Calculated properties

monoclinic Sc₂Hf₅Zr₄ (C2/m) by DFT (r2SCAN) -> energy above the hull (EAH) 102 meV atom⁻¹, cohesive energy 5.61 eV/atom, density of states at the Fermi level 1.48 per eV per atom, bare Sommerfeld coefficient 38.4 mJ/(mol K²), crystal density 8.83 g/cc, heat of formation with spin-orbit effects included 0.079 eV/atom
orthorhombic TiVCr (Imma) by DFT (r2SCAN) -> energy above the hull (EAH) 77 meV atom⁻¹, cohesive energy 4.21 eV/atom, density of states at the Fermi level 1.34 per eV per atom, bare Sommerfeld coefficient 9.48 mJ/(mol K²), crystal density 5.97 g/cc
cubic Cs₄NaHg₃F₁₂ (Im3̄m) by DFT (r2SCAN) -> energy above the hull (EAH) 0.0 meV atom⁻¹, cohesive energy 3.08 eV/atom, density of states at the Fermi level 0.27 per eV per atom, bare Sommerfeld coefficient 12.6 mJ/(mol K²), crystal density 6.12 g/cc, heat of formation with spin-orbit effects included -2.294 eV/atom
tetragonal Ca₂Cu₃AgSb₄ (P4̄m2) by DFT (r2SCAN) -> energy above the hull (EAH) 61 meV atom⁻¹, cohesive energy 3.31 eV/atom, density of states at the Fermi level 0.25 per eV per atom, bare Sommerfeld coefficient 6.0 mJ/(mol K²), crystal density 6.42 g/cc, heat of formation with spin-orbit effects included -0.417 eV/atom
orthorhombic Ca₃MgCu₃ (Cmcm) by DFT (r2SCAN) -> energy above the hull (EAH) 18 meV atom⁻¹, cohesive energy 2.90 eV/atom, density of states at the Fermi level 0.56 per eV per atom, bare Sommerfeld coefficient 9.17 mJ/(mol K²), crystal density 3.43 g/cc
monoclinic Li₂AgNpS₄ (P2/m) by DFT (r2SCAN) -> energy above the hull (EAH) 64 meV atom⁻¹, cohesive energy 4.03 eV/atom, density of states at the Fermi level 0.23 per eV per atom, bare Sommerfeld coefficient 4.40 mJ/(mol K²), crystal density 5.28 g/cc, heat of formation with spin-orbit effects included -1.254 eV/atom
tetragonal Ca₃Ni₄Si₄N₃ (I4/mmm) by DFT (r2SCAN) -> energy above the hull (EAH) 31 meV atom⁻¹, cohesive energy 5.07 eV/atom, density of states at the Fermi level 0.26 per eV per atom, bare Sommerfeld coefficient 8.5 mJ/(mol K²), crystal density 4.38 g/cc
monoclinic W₃CrP₈ (Cm) by DFT (r2SCAN) -> energy above the hull (EAH) 52 meV atom⁻¹, cohesive energy 4.91 eV/atom, density of states at the Fermi level 0.18 per eV per atom, bare Sommerfeld coefficient 5.0 mJ/(mol K²), crystal density 8.17 g/cc, heat of formation with spin-orbit effects included -0.354 eV/atom
tetragonal LaPd₂Si₂ (P4/nmm) by DFT (r2SCAN) -> energy above the hull (EAH) 22 meV atom⁻¹, cohesive energy 5.23 eV/atom, density of states at the Fermi level 0.50 per eV per atom, bare Sommerfeld coefficient 5.90 mJ/(mol K²), crystal density 7.38 g/cc; vs experiment: LaPd2Si2 (I4/mmm): Sommerfeld coefficient = 6 mJ/(mol K²) (at a low temperature, from the heat capacity)
cubic MoFe₄Rh (F4̄3m) by DFT (r2SCAN) -> energy above the hull (EAH) 173 meV atom⁻¹, cohesive energy 4.89 eV/atom, density of states at the Fermi level 0.79 per eV per atom, bare Sommerfeld coefficient 11.10 mJ/(mol K²), crystal density 9.27 g/cc
Ta2Be (I4/mcm) by DFT (r2SCAN) -> energy above the hull (EAH) 0.0 meV atom⁻¹, cohesive energy 6.76 eV/atom, density of states at the Fermi level 0.58 per eV per atom, bare Sommerfeld coefficient 4.11 mJ/(mol K²), crystal density 13.92 g/cc, heat of formation with spin-orbit effects included -0.192 eV/atom
orthorhombic BaCuP (Cmcm) by r2SCAN+rVV10 -> energy above the hull (EAH) 29 meV atom⁻¹, cohesive energy 4.17 eV/atom, density of states at the Fermi level 0.008 per eV per atom, bare Sommerfeld coefficient 0.054 mJ/(mol K²), crystal density 4.67 g/cc